Computed values

When SnCo<sub>2</sub>La<sub>2</sub> (Cmmm) is calculated with r2SCAN+SOC, the Co orbital magnetic moment (spin quantization axis along a) is 0.084 μ_B and the Co orbital moment for magnetization along the c axis is 0.072 μ_B.
When P-4m2 InGaAs2(001) [zincblende (100)] on P4/nmm LaOBr(001) is calculated with r2SCAN+rVV10, the work of interfacial separation is 0.423 J/m^2, the minimum interfacial distance is 2.98 Å and the interfacial dipole energy is 0.117 eV.
We ran DFT (r2SCAN) on MoW<sub>2</sub>Ti<sub>3</sub>B<sub>4</sub> (Amm2) and found that its shear modulus of elasticity is 204 GPa, its Young's modulus (Y) is 487 GPa, its Poisson ratio is 0.20, its density is 9.56 g/cm^3, its bulk modulus −V(∂P/∂V) is 267 GPa and its universal anisotropy index A^U is 0.05.
We ran r2SCAN+SOC on Cs2CrBr2Cl2 (Cmce) and found that its m<sub>orb</sub>(Br) for M ∥ b is 0.002 μ_B and its Br orbital moment for magnetization along the c axis is 0.002 μ_B.
When interstitial vanadium diffusion in SnO<sub>2</sub> (tin dioxide) (rutile, q=+4, unpaired electrons: 1) is calculated with CCSD(T) embedded in RPA+ (remark: this method missed its lab check), the migration barrier along [0 0 1] is 0.73 eV.
We ran DFT (PBEsol) on Be2CuInS4 (I-42m) (on the lattice of Be2CuGaS4) and found that its computed band gap is 1.91 eV.
When Ce<sub>4</sub>CO<sub>3</sub> (R-3m) is calculated with hybrid DFT (HSE06), the computed band gap is 0.00 eV.
We ran r2SCAN+rVV10 on PaBa<sub>2</sub>Na<sub>3</sub>Te<sub>6</sub> (C2/m) and found that its minimum protactinium–tellurium bond distance d<sub>min</sub> is 3.01 Å, its minimum sodium–tellurium bond distance d<sub>min</sub> is 3.18 Å and its minimum barium–tellurium bond distance d<sub>min</sub> is 3.41 Å.
When BiSn<sub>2</sub>Y (P4/mmm) is calculated with r2SCAN+rVV10, the volume is 27.1 Å³ per atom.
When SnC<sub>2</sub>N<sub>2</sub>S<sub>2</sub> (P-1) is calculated with r2SCAN+rVV10, the volume is 19.5 Å³ per atom. In experiments on SnC2N2S2 (P-1), the volume is 19.85 Å³/atom (diffraction).
When IrRhLa<sub>2</sub>B<sub>2</sub>N<sub>2</sub> (P-4m2) is calculated with PBEsol+SOC, the energy below which phonons contribute half of the electrical resistivity at 77 K is 15 meV.
We ran r2SCAN+rVV10 shifted to the HSE06 gap on Bi<sub>2</sub>ZnSr<sub>2</sub> (Pbcm) and found that its computed onset–gap separation (E<sub>onset</sub> − E<sub>gap</sub>) is 0.25 eV, its photon energy at which the direct absorption coefficient reaches 10 μm⁻¹ is 1.59 eV, its 589 nm absorption coefficient due to k-conserving transitions is 39 per μm and its theoretical maximum power conversion efficiency of a 0.5 μm thick solar cell from direct absorption is 17.7 %.